| compound | space group | system | experiment | method | remark | result |
|---|---|---|---|---|---|---|
| C (carbon) | Fd-3m | pair made of a substitutional Al dopant and a substitutional Mg dopant | - | r2SCAN | - | Eb (positive = bound) for Al_C^{0} + Mg_C^{+} ⇌ (Al_C–Mg_C)^{+} 3.61 eV; Eb (positive = bound) for Al_C^{-} + Mg_C^{+} ⇌ (Al_C–Mg_C)^{0} 3.85 eV; Eb (positive = bound) for Al_C^{-} + Mg_C^{0} ⇌ (Al_C–Mg_C)^{-} 3.58 eV |
| Er7Ni2Te2 | Imm2 | - | - | r2SCAN | - | density 9.19 g/cm^3 |
| BaCdOSe | P6_3mc | under biaxial strain of +1.5% in the (0001) plane, other dimensions fixed | - | DD-PBE0 | - | calculated Eg 2.82 eV |
| a-S0.49Ge0.46Te0.05 | - | - | - | r²SCAN+rVV10 | a learned potential made the glass; this method failed its lab check; its conductivities tend to be low | thermal conductivity (Allen-Feldman, 600 K) 0.235 W/m·K |
| MgW2CN2 | P6_3/mmc | - | - | r2SCAN | - | total magnetic moment per atom 0.00 μ_B/atom |
| Tl2ZrSeS2 | P2_1/m | - | - | r²SCAN+rVV10 shifted to the HSE06 gap | - | calculated excess of the optical onset over the energy gap 0.49 eV; photon energy at which the direct absorption coefficient reaches 10 μm⁻¹ 2.56 eV; α_direct at λ = 589 nm 4.3 per μm; limiting efficiency of a 0.5-micrometre-thick solar cell based on the direct absorption spectrum 20.5 % |
| PbCrAsO6 | P312 | - | - | r²SCAN+U | - | effective mass of electrons in the (001) plane 5.3 mₑ; effective electron mass in the c direction 4.6 mₑ |
| ordered Sn0.25Si0.125Ge0.625 | Cm | under biaxial strain of +3% in the (001) plane, other dimensions fixed | - | PBEsol | - | lowest zone-centre optic mode frequency (negative when imaginary) 48.65 1/cm |
| KInSe2 | C2/c | - | KInSe2 (C2/c): optical gap = 2.71 eV (at an unstated temperature, from a Tauc plot of absorption, on a film) | HSE06 | - | calculated min. direct gap 2.53 eV |
| YScGa6 | P-6m2 | - | - | r2SCAN | - | absorption cross section per particle volume (C_abs/V) for a small sphere immersed in water, 400 to 700 nm 9.2 μm²/μm³; absorption cross section per particle volume (C_abs/V) for a small sphere immersed in water, 700 to 1350 nm 3.0 μm²/μm³ |
| CuMo6Te6 | C2/m | - | - | r²SCAN+rVV10 | - | 5p-projected electron count per Te site in the occupied bands 4.3; normalized first moment of the occupied Te 5p projected density of states about EF -2.95 eV |
| (010) NbNiGe surface | Pnma | 7.5 Å thick layer | - | SG4 | doubtful: it includes the strain energy of another functional's geometry | specific surface energy 2.65 J m⁻² |
| Al2B5N6P | R3m | (0001) in-plane biaxial strain of +1.5% | - | r2SCAN | - | lattice parameter a 2.868 Å; unit cell dimension c 48.44 Å; density 3.220 g/cm^3; average nearest-neighbour interatomic distance 1.638 Å; d_min(P–first shell) 1.837 Å; distance from P to its farthest first-shell neighbor 1.955 Å |
| NbMnC | P-62m | on the lattice of HfMnC | - | r2SCAN | - | average nearest-neighbour interatomic distance 2.271 Å; ⟨dNN⟩ (Nb site, 11-fold coordination) 2.554 Å |
| LaCoSi3 | I4mm | - | - | r2SCAN | metallic, and in good metals electrons carry most of the heat | Wiedemann–Franz estimate of κe at T = 300 K 26 W/m·K; bulk-to-shear modulus ratio 1.59; longitudinal wave velocity 6.28 km/s; transverse elastic wave velocity vt 3.67 km/s; average speed of sound 4.07 km/s; Debye temperature 474 K; lower limit of lattice thermal conductivity 1.2 W/m·K |
| Cs3LaBi2Te6 | C2/m | - | - | r²SCAN+rVV10 | - | average volume per atom 41.3 Å³/atom |
| bcc sulfur(VI) fluoride | - | under 2 GPa | - | G0W0+BSE | - | electron–hole binding energy of the lowest direct excitonic state 4.449 eV; lowest dipole-allowed exciton energy 10.63 eV; real part of the complex refractive index at 589 nm with excitonic effects 1.347 |
| TiFePd2 | P4/mmm | - | - | r²SCAN + spin-orbit coupling | - | orbital moment per Pd atom (M ∥ c) 0.009 Bohr magnetons; orbital magnetic moment of titanium with spins along the a axis -0.011 Bohr magnetons; orbital magnetic moment of palladium with spins along the a axis 0.012 Bohr magnetons |
| D022 TaPt3 | I4/mmm | - | - | MACE-MPA-0 (machine-learned potential) | - | lowest zone-centre optic mode frequency (negative when imaginary) 88.94 1/cm |
| AgP3O8 | C2/m | conduction electrons | - | HSE06 + spin-orbit coupling | - | peak thermoelectric power factor per relaxation time at 300 K 3.1 ×10¹⁰ W/(m K² s); peak thermoelectric power factor per relaxation time at 600 K 8.7 ×10¹⁰ W/(m K² s); peak thermoelectric power factor per relaxation time at 900 K 16 ×10¹⁰ W/(m K² s) |
| pyrochlore scandium pyrosilicate | - | (111) in-plane biaxial strain of -2% | - | DD-RSH-CAM | - | calculated Eg 7.49 eV |
| TlHgO | C2/m | evaluated at temperature T = 300 K | - | r²SCAN+rVV10 | - | lattice thermal conductivity (κl) along [100] 2.7 W/m·K; phonon thermal conductivity along b 1.4 W/m·K; lattice thermal conductivity along the c axis 1.9 W/m·K |
| Li3CeBi2 | P-3m1 | - | - | r2SCAN | - | bulk-to-shear modulus ratio 1.35; longitudinal wave velocity 3.42 km/s; transverse elastic wave velocity vt 2.09 km/s; average speed of sound 2.30 km/s; Debye temperature 237 K; lower limit of lattice thermal conductivity 0.50 W/m·K |
| Sr3US7 | Imm2 | - | - | r²SCAN+rVV10 | - | calculated min. direct gap 0.76 eV |
| BaTcF6 | R-3 | - | - | r2SCAN | - | first-neighbor distance r(Tc–F) 1.94 Å; first-neighbor distance r(Ba–F) 2.80 Å |
| (10-11) calcite calcium carbonate surface | - | half a plane of CaO2 termination above CO | - | r2SCAN | - | filled surface-state level above Ev 0.41 eV; surface LUMO depth below the bulk conduction band minimum 0.27 eV; mean of the two principal surface stresses (tension positive) 0.1 N/m |
| ordered Sn0.5Ge2.5C | R3m | (0001) in-plane biaxial strain of +0.75% | - | PET-OMAD-S (machine-learned potential) | - | lowest zone-centre optic mode frequency (negative when imaginary) 45.05 1/cm |
| a-Nb0.78Ga0.15Si0.07Ox | - | - | - | r²SCAN+rVV10 | a learned potential made the glass | average Z*(Ga) 3.47 e; average Z*(Nb) 6.07 e; average Z*(O) -2.39 e; average Z*(Si) 3.99 e |
| Mg5Tl2 | Ibam | - | - | r2SCAN | - | B0 43 GPa |
| Y6HfS8 | Fm-3m | - | - | r2SCAN | - | ε2 at 3 eV excluding the intraband (Drude) term 1.1; ε2 at 5 eV excluding the intraband (Drude) term 2.8 |
| InGeSe | R-3m | P on Se's site, in the growth that favours it most | - | r²SCAN+rVV10 with HSE06 band edges | - | formation energy in the 0 charge state with the Fermi level at the valence band maximum 1.14 eV; formation energy in the -1 charge state with the Fermi level at the valence band maximum 1.16 eV |
| Rb2LiNiF6 | I4/mmm | - | - | r²SCAN+U | - | calculated min. direct gap 1.42 eV |